Calculated properties

Q: What does r²SCAN give for In2Ti4N3 (#166)?
A: The energy above competing phases is 31 meV/atom and the states at Fermi level is 0.37 per eV per atom.

Task: estimate the MACE-MPA-0 (machine-learned potential) result for TaPbSe2 (#63).
Answer: volume 25.0 Å³/atom
Measurements on TaPbSe2 (P-6m2) find a volume of 23.96 Å³/atom (diffraction).

Q: What does r2SCAN+rVV10 give for CsAg2PS4 (I222)?
A: The mean electron effective mass is 0.43 m_e.

Task: estimate the HSE06 result for nitrogen substituting for phosphorus paired with an interstitial hydrogen atom in cubic InP (#216).
Answer: binding energy (positive if they attract) (N_P(0) + H_i(+1) → N_P–H_i(+1)) 1.25 eV and binding energy (positive if they attract) (N_P(0) + H_i(+1) + e⁻ → N_P–H_i(0)) 1.30 eV

Q: What does r2SCAN+rVV10 give for Co(C10H8N2)(C2O4) (C2)?
A: The volume is 12.1 Å³/atom.

Q: What does HSE06 give for Ca2LaPt2PdGe3 (#38)?
A: The volume is 20.2 Å³/atom.

Q: What does r2SCAN+U+rVV10 give for molysite (FeCl3) (remark: without LO-TO splitting)?
A: The highest zone-center phonon frequency is 323 cm-1.

Task: estimate the r²SCAN result for K2BaMo2O8 (#166) (uniaxial strain ∥ [1-100]: -1%).
Answer: mean transverse strain 0.306 %

Q: What does r2SCAN+rVV10 give for starkeyite (MgSO4·4H2O)?
A: The distance to the next valence band is 0.00 eV.

Q: What does r2SCAN with HSE06 band edges give for crystalline W3Os on amorphous HfO2 with 4.5 O/nm² between them (remark: a learned potential made the glass; doubtful)?
A: The hole barrier is 3.332 eV.

Task: estimate the r²SCAN result for La2CuAl7 (#99).
Answer: width of hyperbolic range 0.00 eV and mean interband ε2 from 800 to 2500 nm 49

Task: estimate the HSE06 result for Pb5Ge2S5Se2 (#160).
Answer: formation energy -0.44 eV/atom

Task: estimate the PBE0 result for cubic spinel CdIn2O4 (+1% axial strain along [001] at fixed cross-section).
Answer: lowest optical phonon at the zone centre (negative if imaginary) 90.09 cm⁻¹

Task: estimate the r2SCAN+rVV10 result for Ba2Ag3BiSb4 (P-4m2).
Answer: nearest neighbours (Ag–Sb) 2.75 Å, nearest neighbours (Bi–Sb) 3.01 Å and nearest neighbours (Ba–Sb) 3.65 Å

Task: estimate the r²SCAN result for monoclinic Sr2ZnWO6 (T = 600 K).
Answer: frequency below which heat is carried (50%) 68 cm-1 and frequency below which heat is carried (90%) 404 cm-1

Task: estimate the r²SCAN result for Pd5InGe (P4/mmm).
Answer: nearest neighbours (Pd–Ge) 2.50 Å, nearest neighbours (Pd–In) 2.84 Å and nearest neighbours (Pd–Pd) 2.84 Å

Task: estimate the r2SCAN+rVV10 result for SiSeS (#12).
Answer: energy above hull 15 meV/atom, cohesive energy 4.15 eV/atom and density 2.93 g/cm³
Experimentally, SiSeS (phase not stated) has a density of 2.63 g/cm³ (orthorhombic, shock-synthesised).

Q: What does r²SCAN give for a (100)-oriented MgCdZn2O4 surface (#119) (4.4 Å thick film)?
A: The surface ionization energy is 4.71 eV.

Task: estimate the r2SCAN and r2SCAN+rVV10 result for CsAuCl4 (#15).
Answer: highest polar longitudinal frequency 362 cm-1

Q: What does r²SCAN give for LaNi4Sn (Cmmm)?
A: The elastic constant (C44) is 30.7 GPa, the elastic constant (C55) is 92.4 GPa and the elastic constant (C66) is 46.2 GPa.

Q: What does PET-OMat-S (machine-learned potential) give for BaFe2Sb2 (#139) (remark: not the ground state)?
A: The bulk modulus is 57 GPa.

Task: estimate the r²SCAN result for β-K2CO3 (#15).
Answer: mean Bader charge (K) 0.87 e, mean Bader charge (C) 2.31 e and mean Bader charge (O) -1.35 e

Task: estimate the r²SCAN result for vaterite-type TmBO3 (#15) (remark: 4f moments left out).
Answer: net magnetic moment 0.00 μB/atom

Task: estimate the r²SCAN result for Ga3BN2P2 (#156) (pressurized to 9 GPa).
Answer: volume 13.3 Å³/atom

Task: estimate the r2SCAN+rVV10 result for Bi2SbSe5 (#12).
Answer: density 6.47 g/cm³, energy above competing phases 24 meV/atom and cohesive energy 3.02 eV/atom

Task: estimate the TASK result for CaAlGaTe4 (#40).
Answer: mean electron effective mass 0.31 m_e

Task: estimate the N12 result for molybdenum substituting for titanium in Zr2TiGa2 (#12) (1 out of 7) (remark: doubtful: it includes the strain energy of another functional's geometry).
Answer: substitution energy 0.34 eV

Task: estimate the r2SCAN+rVV10 result for Ba2LaSe3 (P-3m1).
Answer: colour CIELAB (L*) 34, colour CIELAB (a*) 3, colour CIELAB (b*) -20 and colour CIELAB (C*) 20

Q: What does r²SCAN give for MgCu4As2 (#136)?
A: The nearest neighbours (Cu–As) is 2.41 Å and the nearest neighbours (Mg–As) is 2.91 Å.

Q: What does r²SCAN give for Ca2ScRuO6 (P21/c)?
A: The hole mass (along b) is 2.3 m_e, the hole mass (at 6° from a) is 2.4 m_e and the hole mass (at 6° from the normal to the ab plane) is 14 m_e.

Task: estimate the r2SCAN shifted to the HSE06 gap result for Li2CdZnF6 (R3).
Answer: refractive index at long wavelengths 1.49, electronic permittivity 2.21, refractive index at 589 nm 1.50, birefringence at long wavelengths 0.011, birefringence at 589 nm 0.011 and Abbe number 83

Q: What does r2SCAN+rVV10 give for SrHfAs2 (#160)?
A: The unscreened plasma energy of free electrons is 1.72 eV, the least unscreened plasma energy over polarisations is 1.16 eV, the lowest plasmon is 0.47 eV, the width of clear window above plasmon is 0.32 eV, the sunlight absorbed by an opaque piece is 59 % and the daylight through a 10 nm film is 46 %.